DFT results

r2SCAN+rVV10 run on TaN(10-10) (P-62m)/hexagonal Si3N4(10-10) junction finished: minimum distance across the interface d_min = 1.67 Å, dipole-induced potential shift at the interface = -1.31 eV
r2SCAN with HSE06 band edges run on zinc-blende BP in F-43m, B on P's site, in the growth that favours it most (remark: further charges may be stable) finished: defect formation energy with E_F halfway between the VBM and CBM = 2.66 eV
r2SCAN+U run on monoclinic Ba2Ni3O8 in C2/m, monoclinic finished: K/μ = 3.00, compressional wave velocity = 5.55 km/s, transverse wave speed c_T = 2.67 km/s, average sound speed v_avg = 3.00 km/s, Debye temperature θ_D = 379 K, lower limit of lattice thermal conductivity = 1.1 W/m-K
HSE run on tetragonal CdZnSe2 in P-4m2, tetragonal finished: calculated bandgap energy = 1.84 eV; vs measured: CdZnSe2 (alloy, F-43m): band gap = 2.1 eV (experimental value quoted from Adachi's 2009 compilation)
r2SCAN+rVV10 run on Tb2Te2Se in Pnma (remark: 4f moments left out) finished: magnetization M = 0.00 μB/atom
r2SCAN+U+rVV10 run on (NH4)2CrF5 in Pnma finished: ΔE_hull = 0.0 meV atom⁻¹, density ρ = 2.41 g/cm^3
r²SCAN run on NaBa3NbO6 in R-3c finished: oxygen electric field gradient (V_zz) = -0.64 ×10²¹ V/m², O-site field-gradient asymmetry parameter = 0.69, magnitude of e²qQ/h at the O site = 0.394 MHz, highest pure quadrupole resonance frequency of oxygen = 0.110 MHz
r2SCAN+U+rVV10 run on orthorhombic CsKMo3O10 in Pnma, orthorhombic finished: enthalpy of formation = -2.06 eV per atom
r2SCAN+rVV10 with HSE06 band edges run on ScNiBi(110)/Sb2S3(100) junction finished: valence band offset E_v(ScNiBi) − E_v(Sb2S3) = 1.13 eV, conduction band offset E_c(ScNiBi) − E_c(Sb2S3) = -0.45 eV
r2SCAN+rVV10 run on Mg3(TeO3)2Br2 in C2/m finished: ΔE_hull = 10 meV atom⁻¹, cohesive energy E_c = 4.26 eV per atom, density ρ = 4.21 g/cm^3, energy of formation including the spin-orbit interaction = -1.899 eV per atom
r2SCAN+rVV10 run on monoclinic Hg2MnTa2Se6 in C2/m, monoclinic finished: N(E_F) including spin-orbit coupling = 0.07 per eV per atom
r2SCAN+rVV10 with dielectric-dependent hybrid r2SCAN band edges run on AgGaSe2(110)/AgInS2(110) junction, fit 3 (remark: this method missed its lab check) finished: valence band offset E_v(AgGaSe2) − E_v(AgInS2) = 0.46 eV, conduction band offset E_c(AgGaSe2) − E_c(AgInS2) = 0.31 eV
r2SCAN+rVV10 run on monoclinic C8H8Cl2CoN2S2 in C2/c, monoclinic finished: vibrational contribution to the free energy at 50 K = 184 meV atom⁻¹, vibrational contribution to the free energy at 100 K = 182 meV atom⁻¹, vibrational contribution to the free energy at 200 K = 175 meV atom⁻¹, vibrational contribution to the free energy at 298 K = 163 meV atom⁻¹, vibrational contribution to the free energy at 600 K = 104 meV atom⁻¹, vibrational contribution to the free energy at 1000 K = -14 meV atom⁻¹
r²SCAN run on monoclinic La2Ni2Zn3Al in Cm, monoclinic finished: shear modulus of elasticity = 33.0 GPa, Young's modulus E = 86.8 GPa, Poisson ratio (ν) = 0.31, density ρ = 6.90 g/cm^3, K = 75.3 GPa, universal elastic anisotropy index = 1.1
HSEsol run on C54 titanium disilicide, +2.4% [100] uniaxial strain, lateral dimensions fixed finished: lowest Γ-point phonon frequency excluding acoustic modes (imaginary reported as negative) = 182.8 cm-1
r²SCAN run on monoclinic Zn3OF4 in Cc, monoclinic finished: K/μ = 3.83, compressional wave velocity = 5.21 km/s, transverse wave speed c_T = 2.29 km/s, average sound speed v_avg = 2.59 km/s, Debye temperature θ_D = 340 K, lower limit of lattice thermal conductivity = 1.1 W/m-K
r2SCAN+rVV10 shifted to the HSE06 gap run on monoclinic Na2Sc2HfSe6 in C2/m, monoclinic finished: refractive index at 589 nm normal to the ab plane = 2.56, n_a(589 nm) = 3.03, RI at 589 nm (along b) = 3.04
HSE06 with spin–orbit coupling run on Ba2SrCaTe4 in P2/m finished: undoped Seebeck coefficient along the best-conducting direction at 900 K = -294 μV K⁻¹, intrinsic Seebeck coefficient along the second most conductive axis at 900 K = -262 μV K⁻¹, zero-doping Seebeck coefficient at 900 K in the third most conductive principal direction = -262 μV K⁻¹
r²SCAN run on La3AgIn12 in P4/mmm finished: In 5s orbital occupancy per atom = 1.2, band center ε_5s − E_F of occupied In states = -5.11 eV, In 5p orbital occupancy per atom = 1.8, band center ε_5p − E_F of occupied In states = -2.80 eV
r²SCAN run on hexagonal CaRh6Bi4 in P-6m2, hexagonal finished: shear modulus of elasticity = 31.2 GPa, Young's modulus E = 87.0 GPa, Poisson ratio (ν) = 0.39, density ρ = 11.5 g/cm^3, K = 134 GPa, universal elastic anisotropy index = 0.03
r²SCAN run on monoclinic Ba5C2F2 in C2/m, monoclinic (remark: the magnetic order is undecided) finished: largest atom-resolved magnetic moment = 0.04 μ_B, μ_0M = 0.02 T, magnitude of the spin polarisation P at the Fermi energy = 7 %
r2SCAN+rVV10 run on monoclinic BaSrSb2 in Cm, monoclinic finished: d_NN(Sb–Sb) = 2.88 Å, Ba–Sb nearest-neighbor distance = 3.39 Å, Sr–Sb nearest-neighbor distance = 3.40 Å
r²SCAN run on tetragonal Ba3ZrNb4O15 in P4bm, tetragonal finished: O 2p orbital occupancy per atom = 5.0, VBM-referenced center of mass of the occupied O 2p partial DOS = -2.32 eV
r2SCAN+rVV10 with HSE06 band edges run on Ag2BeSnSe4 in I-4, Sn on Ag's site, site 2a at 0 0 0, in the growth that favours it most (remark: further charges may be stable) finished: defect formation energy with E_F halfway between the VBM and CBM = 1.42 eV